First-principles data

Task: estimate the HSE06@PBE result for gamma-Zn$_3$P$_2$O$_8$ in P2$_1$/c (+2% uniaxial strain along [010], other dimensions held).
Answer: theoretical direct band gap 5.724 eV

Task: estimate the PBEsol result for WTaCSi in P3m1 (on the lattice of WMoCSi).
Answer: ρλ perpendicular to the c-axis 12.25 10⁻¹⁶ Ω m² and c-axis resistivity–mean free path product 10.23 10⁻¹⁶ Ω m²

Task: estimate the r2SCAN+U result for AgCoF3 in Imma.
Answer: total magnetic moment per atom 0.0 μ_B/atom

Q: What does PBEsol give for In$_3$BP$_4$ in P$\bar{4}$3m (remark: doubtful)?
A: The hole effective mass (harmonic mean over directions) is 0.465 m_e.

Task: estimate the a learned potential, quasi-harmonic to first order, on a structure that the potential relaxed and DFT didn't result for Zr5Sn3 in P63/mcm.
Answer: direction-averaged linear CTE at 300 K (MLIP) 8.0 10⁻⁶/K, mean α$_L$ (ML potential, 300–1000 K) 8.3 10⁻⁶/K, thermodynamic Grüneisen parameter at 300 K computed with a machine-learned interatomic potential 1.55, (∂P/∂T)_V at 300 K from a machine-learned interatomic potential 2.74 MPa/K, axial thermal expansivity along a at T = 300 K using a machine-learned force field 6.2 10⁻⁶/K and linear thermal expansion coefficient along the b axis at 300 K from a machine-learned potential 6.2 10⁻⁶/K

When Ca(OH)2 (P-3m1) is measured, the volume is 10.96 Å³/atom (diffraction).
Q: What does HSE06+D3 give for Ca(OH)$_2$ in P$\bar{3}$m1?
A: The cell volume per atom is 10 Å³/atom.

Task: estimate the PET-OMAD-S (machine-learned potential) result for KLi$_3$I$_4$ in Pm$\bar{3}$m.
Answer: arithmetic mean of the Voigt and Reuss shear moduli 9.99 GPa, modulus of elasticity (Hill average) 25.32 GPa, highest zone-center phonon frequency of the computed cell 196.7 cm⁻¹, Hill-averaged Poisson ratio 0.267, longitudinal sound velocity v$_l$ (polycrystalline) 2.891 km/s and isotropic aggregate V$_S$ 1.630 km/s

Task: estimate the PBEsol result for a KFe$_2$As$_2$(101) slab in I4/mmm (3.6 Å film).
Answer: ⟨d$_{NN}$⟩ 2.509 Å, film thickness measured between the outermost atomic centers 2.674 Å and minimum interatomic distance 2.302 Å